First-principles data

ThMg2 (Fd-3m) | PBEsol with the coupling to phonons | linear specific heat coefficient 9.60 mJ/(mol K²)
NaBiCl4 (C2/m), sheet, 1 layer | DFT-LDA | energy of cleavage 0.2 J m⁻²
BGaPSb (P3m1, #156), uniaxial [0001] strain of -3% | GGA-PBEsol | elastic stiffness c33 269.8 GPa | elastic stiffness c44 46.79 GPa | energy difference ΔE with respect to the unstrained lattice 13.51 meV atom⁻¹ | νH 0.236 | polycrystalline P-wave velocity 6.021 km/s | transverse acoustic velocity vT in polycrystalline form 3.541 km/s
CuIn2Se3I (P1) | r2SCAN+rVV10 | density 5.50 g/cm^3 | decomposition energy ΔEd (compound minus competing phases) 54 meV atom⁻¹ | crystal binding energy relative to isolated atoms 3.25 eV/atom
Al(SeH)Se (Pma2) | r2SCAN+D4 | mean atomic volume 22 Å³/atom
ordered Ge0.5Si0.5C (P-6m2, #187), uniaxial [1-100] strain of -1% | PBEsol on HSE06 bands+SOC | directionally averaged electron mobility at 300 K 148.7 cm² V⁻¹ s⁻¹ | electron mobility parallel to the applied stress at 300 K 203.0 cm² V⁻¹ s⁻¹ | average electron mobility perpendicular to the stress at 300 K 121.5 cm² V⁻¹ s⁻¹ | Tr(μh)/3 at T = 300 K 45.68 cm² V⁻¹ s⁻¹ | μh along the stress axis at 300 K 60.57 cm² V⁻¹ s⁻¹ | mean transverse hole mobility μh (⊥ loading axis, T = 300 K) 38.24 cm² V⁻¹ s⁻¹
ordered InP0.5As0.5 (P3m1, #156) | GGA-PBE | mean atomic volume 28 Å³/atom
GeMgN2 (P3m1, #156), ε_biax = +0.8% in the (0001) plane | GGA-PBEsol (remark: doubtful: the gap is so narrow that the bands may be crossed or inverted) | calculated Eg (direct) 0.114 eV; vs measured: GeMgN2 (Pna21): band gap = 4.28 eV (film, optical transmittance)
GaScZn (Pnma, #62) | r2SCAN meta-GGA (remark: the magnetic order is undecided) | largest site-resolved magnetic moment 0.11 μ_B | magnetization 0.04 T | magnitude of the spin polarization at the Fermi level 17 % | energy gain of the FM state over the most stable alternative spin configuration 3 meV per magnetic atom
MoSe2, sheet, two layers, turned 180°, Se over Mo | GGA-PBE | electron affinity (EA) 4.0 eV
T2-Al2C2Mg (P-3m1, #164), P = 8 GPa | GGA-PBE | mean atomic volume 11 Å³/atom; vs measured: Al2C2Mg (P-3m1) at ambient pressure: volume = 11.49 Å³/atom (298 K, diffraction)
AcCs2I6K (P21/c, #14) | r2SCAN+rVV10 | magnetic moment per atom 0.0 μB per atom